Computed values

* trigonal LiMgAlH<sub>6</sub> [P321, trigonal]: r2SCAN lithium electric field gradient (V<sub>zz</sub>) -0.025 ×10²¹ V/m², η of the EFG at Li 0.10, Li NQCC (absolute value) 0.024 MHz, highest NQR transition frequency for Li 0.012 MHz, magnesium electric field gradient (V<sub>zz</sub>) 0.35 ×10²¹ V/m², η of the EFG at Mg 0.04
* hexagonal Mg<sub>3</sub>Y<sub>3</sub>RhCuZn [P-62c, hexagonal]: PET-OMat-S (machine-learned potential) VRH shear modulus G 23.85 GPa, Hill Young's modulus E<sub>H</sub> 63.31 GPa, Γ-point frequency of the computational cell's topmost phonon branch 270.2 cm-1, ΔE relative to the P-6 configuration 26.86 meV/atom, Poisson's ratio ν<sub>H</sub> in the Hill approximation 0.327, longitudinal acoustic velocity (polycrystalline average) 4.359 km/s
* EuZnIn [Imm2]: HSE06 net magnetization 2.4 μ_B/atom [experimental value: EuZnIn (alloy, Imma): saturation moment per atom = 2.333 μB (in a saturating field, 5 K, magnetisation)]
* dicopper antimonide contact to 3C-SiC(001): r2SCAN with HSE06 band edges (remark: this method failed its lab check) Schottky barrier to the conduction band 0.26 eV, Schottky barrier to the valence band 1.96 eV
* tetragonal KIn<sub>6</sub>SbAs<sub>4</sub>Te<sub>2</sub> [P-4m2, tetragonal]: r2SCAN calculated density 5.24 g/cc, decomposition energy ΔE<sub>d</sub> (compound minus competing phases) 25 meV/atom, cohesive energy of the solid 2.90 eV per atom
* As2S5 [C2/c]: r2SCAN+rVV10 As RMS displacement per axis at 298 K 0.160 angstrom, S RMS displacement per axis at 298 K 0.178 angstrom
* orthorhombic CaZrO3 [Pnma], Ca 2p core level, reference: calcium, in space group 225: r2SCAN core-level binding energy referenced to the VBM 343.80 eV, BE shift -2.40 eV, ΔBE (initial-state contribution) -4.86 eV, final-state contribution to the CLS 2.46 eV
* Sc4CdCu2Zn [R-3m]: LDA formation enthalpy -0.3 eV per atom
* amorphous B47N46C7 at 3.114 g/cm³: r2SCAN+rVV10 (remark: a learned potential made the glass; the glass is under strong stress) Cahill-Pohl minimum thermal conductivity at 300 K 1.9 W m⁻¹ K⁻¹, Cahill-Pohl minimum thermal conductivity at high temperature 4.8 W m⁻¹ K⁻¹, v<sub>L</sub> 13.8 km/s, shear sound velocity 8.38 km/s
* hexagonal Gd<sub>10</sub>Si<sub>8</sub>O<sub>3</sub> [P6/mmm, hexagonal]: r2SCAN average Gd Bader charge 1.53 e, average Si Bader charge -1.38 e, average O Bader charge -1.42 e
* orthorhombic TmSnGe [Cmcm, orthorhombic]: r2SCAN shear modulus μ 46.5 GPa, tensile modulus 115 GPa, Poisson's ratio 0.24, calculated density 8.73 g/cc, bulk modulus −V(∂P/∂V) 71.6 GPa, universal anisotropy 0.58
* rhombohedral CrMo<sub>2</sub>Se<sub>2</sub>S<sub>4</sub> [R3m, rhombohedral]: r2SCAN+rVV10 ab-plane effective electron mass 1.1 m_e